Simulation summary

## DyMgSn (space group I4/mmm, tetragonal)
r2SCAN results
avg. Im ε_inter for λ from 800 to 2500 nm: 23

## a-Si₀.₅₁B₀.₃₆Al₀.₁₃O₁.₇₅₅
r2SCAN+rVV10 results
remark: a learned potential made the glass; the cells have voids
ρ: 2.21 g/cm³

## ordered Mg₀.₂₅Cd₀.₇₅Te (space group Amm2, orthorhombic)
r2SCAN results
calculated bandgap: 1.52 eV

## MgCl2 on BiOI
r2SCAN+rVV10 with HSE06 band edges results
barrier height for electrons going from BiOI to MgCl₂: 3.00 eV

## ordered Rb₁.₅K₀.₅WS₄ (space group P3̄m1, trigonal)
HSE06 results
calculated E_g (direct): 3.01 eV
bandgap calculated with spin–orbit coupling (SOC): 2.93 eV
calculated minimum direct band gap with spin-orbit coupling: 3.00 eV

## YZrAu₄Zn₂ (space group P4/mmm, tetragonal)
r2SCAN results
Y-site V_zz: -0.25 ×10²¹ V/m²
quadrupole asymmetry parameter for yttrium: 0.00
Zr-site V_zz: -0.18 ×10²¹ V/m²
quadrupole asymmetry parameter for zirconium: 0.00
magnitude of the Zr quadrupole coupling constant: 0.753 MHz
highest Zr NQR frequency: 0.226 MHz

## epsilon-Cu3Sn (space group Pmmn)
r2SCAN results
average volume per atom: 14.0 Å^3/atom
observed: volume 14.05 Å³/atom (diffraction)

## Ti₂RuAl (space group P4/mmm, tetragonal)
r2SCAN results
average volume per atom: 15.1 Å^3/atom

## Li₄InF₇ (space group F4̄3m, cubic)
r2SCAN results
formation enthalpy: -3.04 eV/atom

## Au2HgSiSSe3 (space group Cm)
PBEsol results
remark: doubtful: it relaxed to a cell whose proportions differ from the given one's by over 8%
average electron effective mass: 0.36 m₀

## I4/mmm RbAgO(110) on F4̄3m GaP(110)
r2SCAN+rVV10 results
work of separation: 0.369 J m⁻²
minimum interfacial distance: 2.83 angstrom
dipole potential step across the interface: -1.76 eV

## RaCrF₄ (space group I4/mcm, tetragonal)
r2SCAN+U results
avg. Bader vol. (Ra): 27.6 Å³
avg. Bader vol. (Cr): 14.0 Å³
avg. Bader vol. (F): 16.4 Å³